Laboratory data

compound	unit cell volume (experimental) [Å³]
VSe (P63/mmc, 4 atoms per cell, diffraction)	66.58
ThSiO4 (P21/c, Z = 4, diffraction)	297.2
C5H4ClO2 (P-1, Z = 4, 295 K, diffraction)	559
K3NaFeCl6 (R-3c, hexagonal axes, Z = 6, 293 K, diffraction)	1738
MgSiN2 (Pna21, 16 atoms per cell, 293 K, powder XRD)	170.1
Ag (fcc, Fm-3m, 4 atoms per cell, 298 K)	68.22
Ba8Si46 (type I clathrate, Pm-3n, Z = 1, Rietveld refinement)	1102
AlMo4S8 (F-43m, Z = 4, diffraction)	917.9
Ce6Mg23Ge (Fm-3m, Z = 4, 298 K, powder XRD)	3110
Cs3Na(MoO4)2 (P-3m1, Z = 1, powder, 295 K, X-ray diffraction)	286.4
CsBC4N4 (I41/a, 40 atoms per cell, 293 K, diffraction)	817.5
Pb5(VO4)3Cl (vanadinite, P63/m, Z = 2)	679.2
C4H7P2O6NS2 (P-1, Z = 2, 193 K, diffraction)	469.8
VCo3 (Pm-3m, 4 atoms per cell, polycrystal, X-ray diffraction)	45.19
V3Ag2TeS6 (P-62m, 12 atoms per cell, 293 K, diffraction)	212.9
Rb2MnF4 (tetragonal K2NiF4 type, I4/mmm, 14 atoms per cell)	244.6
Co21Ge2B6 (Cr23C6 type (tau), Fm-3m, 116 atoms per cell)	1157
V2AlC (211 MAX phase, P63/mmc, 8 atoms per cell)	97
Mn2GaCo (F-43m, Z = 4, 295 K, powder X-ray diffraction)	202.2
GaP (cubic, F-43m, Z = 4, 298 K)	161.9
SrCuO2 (P4/mmm, Z = 1, powder)	52.9
U3Sb4 (I-43d, 28 atoms per cell)	756.8
NaLiSiB3HO8 (P21/c, 60 atoms per cell, 298 K, diffraction)	594.2
CuH8C12I2N2O4 (P21/c, Z = 2, 293 K, diffraction)	795.1
Gd (hcp, P63/mmc, 2 atoms per cell)	66.2
Er4Os7Ge6 (U4Re7Si6 type, Im-3m, Z = 2)	574.7
Rb2NaCoF6 (Fm-3m, 40 atoms per cell, powder, X-ray diffraction)	596.9
Na5Al3F14 (chiolite, P4/mnc, Z = 2)	512.9
Rb2S3 (Cmc21, 20 atoms per cell, diffraction)	605.6
Cs3Bi7Se12 (Cm, 44 atoms per cell, 293 K, diffraction)	1465
Tl2Te (C2/c, Z = 44, 293 K, diffraction)	4314
Mg2Ni (Mg2Ni type, P6222, 18 atoms per cell)	308.2